SiO2 (P3121, Z = 3, diffraction) | lab-measured | unit cell volume 113.6 Å³, or 12.62 Å³ per atom
K2ReH9 (P-62m, Z = 3, single crystal, X-ray diffraction) | lab-measured | unit cell volume 440.7 Å³, or 12.24 Å³ per atom
H2C2O (P-1, Z = 4, 190 K, diffraction) | lab-measured | unit cell volume 213.1 Å³, or 10.66 Å³ per atom
KSnSb (P63mc, 6 atoms per cell, experimental value quoted from Lii and Haushalter) | lab-measured | unit cell volume 216.4 Å³, or 36.06 Å³ per atom